- rhombohedral ordered GeSe0.5Te0.5 in R3m: TASK harmonic average of the effective mass of holes over crystal directions 0.448 m_e
- CmHBr2 in P63/mmc, at 300 K: r2SCAN+rVV10 100 × F_cubic/F_harmonic at classical thermal displacements 17, 4ph percentage of the scattering rate of heat-carrying modes 6, 100 × κ_C/(κ_P + κ_C) 0.00
- tetragonal Na6PbO5 in I4mm: DFT (r2SCAN) B_0 68 GPa
- trigonal AgCuNiF6 in P-31c: r2SCAN+U elastic constant C11 123 GPa, elastic constant C12 76.6 GPa, elastic constant C13 54.3 GPa, elastic constant C33 67.4 GPa, elastic constant C44 18.8 GPa, elastic constant C15 4.6 GPa
- Rb2Cu3PuF12 in P-1: r2SCAN+U formation energy relative to the convex hull 62 meV atom⁻¹, theoretical density 4.56 g cm⁻³
- rhombohedral Y8Ge3Se3S in R-3m: r2SCAN+rVV10 elastic constant C11 136 GPa, elastic constant C12 37.5 GPa, elastic constant C13 48.7 GPa, elastic constant C33 113 GPa, elastic constant C44 62.5 GPa, elastic constant C14 -18.0 GPa
- cubic hafnium oxide in Pa-3: M06-SX strong-absorption edge at α = 10 × 10⁴ cm⁻¹ 7.091 eV, optical reflectance for 589 nm light 12.06 %, n(589 nm) 2.064, extinction coefficient k at 589 nm 0.000, n(193 nm) 2.601, extinction coefficient k at 193 nm 0.000 [experiment: HfO2 (phase not stated): refractive index = 1.95 (infrared)]
- orthorhombic ordered Al0.75Ga0.25P0.5As0.25Sb0.25 in Pmm2: PET-MAD-S 1.6+D3(BJ) (machine-learned potential) cell volume per atom 22.8 Å³ per atom
- Rb3Y2InO6 in C2/m: DFT (r2SCAN) electron mass 2° off the ab-plane normal 0.49 m_e, effective electron mass m*_e (⊥ to that direction) 0.39 m_e
- orthorhombic ScSn2NbO6 in Amm2: DFT (r2SCAN) harmonic average of the effective mass of holes over crystal directions 0.599 m_e, G_VRH 37.72 GPa, modulus of elasticity (Hill average) 100.1 GPa, ν_VRH 0.327, longitudinal wave velocity of the polycrystalline aggregate 5.135 km s⁻¹
- monoclinic Ba3CrSn2O9 in C2/m: r2SCAN+U elastic constant C46 -5.9 GPa
- monoclinic Sc6N5 in C2/m: DFT (r2SCAN) interstitial electron count per f.u. 0.67
- tetragonal Nb5Cu4Si4 in I4/m: DFT (r2SCAN) 4d orbital population per Nb atom (occupied states) 4.4, niobium 4d band centre (filled states only, Fermi level at zero) -2.46 eV, 3d orbital population per Cu atom (occupied states) 9.7, copper 3d band centre (filled states only, Fermi level at zero) -3.80 eV, 3p orbital population per Si atom (occupied states) 3.1, silicon 3p band centre (filled states only, Fermi level at zero) -3.84 eV
- monoclinic Sr3Al2P4 in C2/c, aluminum antisite on the phosphorus site (Al_{P}), 8f site at (0.12, 0.32, 0.02), most favorable growth conditions for the defect: r2SCAN with HSE06 band edges ΔE_f(q = +4) with the Fermi energy at the VBM -0.17 eV, ΔE_f(q = +3) with the Fermi energy at the VBM 1.07 eV, ΔE_f(q = +1) with the Fermi energy at the VBM 1.62 eV, ΔE_f(q = 0) with the Fermi energy at the VBM 2.22 eV, ΔE_f(q = -1) with the Fermi energy at the VBM 3.29 eV, ΔE_f(q = -2) with the Fermi energy at the VBM 5.07 eV
- orthorhombic BaVN3 in Cmcm, at 16 GPa: DFT (r2SCAN) a-axis length 4.144 Å, b 12.00 Å, cell parameter along the c axis 5.506 Å, theoretical density 5.585 g cm⁻³, average nearest-neighbour interatomic distance 1.773 Å, minimum first-shell coordination distance d_min of Ba 2.703 Å
- CuCl (110) (F-43m) on a Si3Ge (112) (P-4m2) [diamond structure (110)] substrate: r2SCAN+rVV10 with dielectric-dependent hybrid r2SCAN band edges (remark: this method missed its lab check) valence band offset E_v(CuCl) − E_v(Si3Ge) -1.51 eV, conduction band offset E_c(CuCl) − E_c(Si3Ge) 0.73 eV
- VHfCN in I-4m2: DFT (r2SCAN) enthalpy of formation -1.11 eV atom⁻¹
- triclinic C6H14Cl3N2NaO8 in P-1: r2SCAN+rVV10 first-neighbor distance r(O–H) 0.97 Å, first-neighbor distance r(N–H) 1.02 Å, first-neighbor distance r(C–O) 1.26 Å, first-neighbor distance r(C–N) 1.32 Å, smallest carbon–carbon separation d_min 1.37 Å, first-neighbor distance r(C–Cl) 1.71 Å
- tetragonal LuCo2Ge2 in I4/mmm, uniaxial strain ∥ [001]: +3%, transverse dimensions constant: HISS calculated VBM–CBM gap 0.00 eV
- monoclinic Y2Co2IrRh in C2/m: DFT (r2SCAN) (remark: not the ground state; doubtful) cell volume per atom 16.8 Å³ per atom
- rhombohedral ordered BaSe0.5S0.5 in R-3m, fluorine on the selenium site (F_{Se}): r2SCAN+rVV10 with HSE06 band edges (remark: further charges may be stable) (+/0) donor level above the valence band 2.87 eV, (+/0) donor level below the conduction band 0.04 eV
- SrZn2As2 (0001) (P-3m1)/Cu2ZnSiS4 (010) (Pmn2_1) stack: r2SCAN+rVV10 W_sep 0.57 J m⁻², minimum distance across the interface d_min 2.35 Å, interfacial dipole energy 0.04 eV
- TiNb14V in P4/mmm: DFT (r2SCAN) shear modulus μ 34.3 GPa, Young's modulus of elasticity 96.1 GPa, transverse contraction ratio 0.40, theoretical density 8.18 g cm⁻³, K 166 GPa, universal anisotropic index 1.1
- orthorhombic arsenic monosulfide in Pbcn: r2SCAN+rVV10 pressure derivative of the band gap -114 meV/GPa, calculated derivative of the band gap with respect to ln V 2.54 eV, calculated direct band gap deformation potential ∂E_g,dir/∂ln V 2.34 eV, K 22.2 GPa [experiment: AsS (P21/c): bulk modulus = 10.5 GPa (single crystal, hydrostatic single-crystal X-ray diffraction to 5.4 GPa)]
- Mn3CoIr12 in P4/mmm: DFT (r2SCAN) cell volume per atom 13.8 Å³ per atom
- LaSbOTe2 in P4/nmm: r2SCAN+rVV10 position of the reflectivity dip 410 nm, reflectivity at the dip 35 %
- tetragonal BaAg4Al9 in I4/mcm: DFT (r2SCAN) plasma frequency 4.30 eV, rms electron group velocity at E_F 6.20 ×10⁵ m/s, figure of merit ρ_0λ 18.1 ×10⁻¹⁶ Ω m², lowest plasma frequency ω_p 3.86 eV, Drude plasma energy (maximum over directions) 5.07 eV, resistivity scaling figure of merit ρλ for the best axis 14.6 ×10⁻¹⁶ Ω m²
- rhombohedral Ag3Sc3TiS8 in R-3m: HSE06 + spin-orbit coupling undoped Seebeck coefficient at 900 K in the density-of-states scattering model 864 μV/K
- orthorhombic LiNd2HO3 in Immm: DFT (r2SCAN) shear modulus μ 95.0 GPa, Young's modulus of elasticity 234 GPa, transverse contraction ratio 0.23, theoretical density 7.02 g cm⁻³, K 146 GPa, universal anisotropic index 0.14
- hexagonal BaAlSi in P6_3/mmc: DFT (r2SCAN) absorption cross section per unit volume of a small sphere in water from 400 to 700 nm 11 μm²/μm³, absorption cross section per unit volume of a small sphere in water from 700 to 1350 nm 8.2 μm²/μm³
- Ta2WMn in P4/mmm: DFT (PBEsol) elastic Debye temperature θ_D 326.8 K
- monoclinic Mn2Ti3S8 in C2/m: hybrid DFT (HSE06) calculated VBM–CBM gap 0.66 eV